Calculated properties

crystal & space group & method & vibrational entropy at 298 K by HSE06 [J/(mol K)] & harmonic heat capacity at 298 K by HSE06 [J/(mol K)] & ratio of the lowest phonon gap's upper edge to its lower (1 if there is no gap) by HSE06 & highest phonon at Γ without the LO shift by HSE06 [cm⁻¹] & most imaginary phonon (negative, or 0 if there is none) by HSE06 [cm⁻¹] & lowest optical phonon at Γ (negative if imaginary) by HSE06 [cm⁻¹] & lab value \\
\hline
Sr$_6$YGa(BO$_3$)$_6$ & R$\bar{3}$ & harmonic phonons in HSE06 (as a correction to r2SCAN's) & 605 & 541 & 1.05 & 1341 & 0 & 83 & - \\
BeGa$_2$O$_4$ & R$\bar{3}$ & harmonic phonons in HSE06 (as a correction to r2SCAN's) & 105.7 & 116.2 & 1.36 & 851 & 0 & 94 & - \\
NaGaSi$_2$O$_6$ & C2/c & harmonic phonons in HSE06 (as a correction to r2SCAN's) & 151 & 165 & 1.07 & 1068 & 0 & 117 & - \\
corundum-type Mg$_4$Nb$_2$O$_9$ & - & harmonic phonons in HSE06 (as a correction to r2SCAN's) & 238 & 276 & 1 & 825 & 0 & 89 & - \\
spinel magnesium orthogermanate (Mg2GeO4) & - & harmonic phonons in HSE06 (as a correction to r2SCAN's) & 96.6 & 123.2 & 1.19 & 783 & 0 & 211 & highest zone-centre phonon = 777 cm⁻¹ (powder, Raman) \\
antifluorite dilithium telluride (Li2Te) & Fm$\bar{3}$m & harmonic phonons in HSE06 (as a correction to r2SCAN's) & 89.4 & 67.5 & 2.1 & 301 & 0 & 252 & - \\
silver tetrathioarsenate (Ag3AsS4) & Pmn2$_1$ & harmonic phonons in HSE06 (as a correction to r2SCAN's) & 308.8 & 184.0 & 1.12 & 407 & 0 & 30 & - \\
MgFeSn$_2$O$_6$ & P1 & harmonic phonons in HSE06 (with PBEsol+U's Born charges) & 179 & 190 & 1 & 644 & 0 & 145 & - \\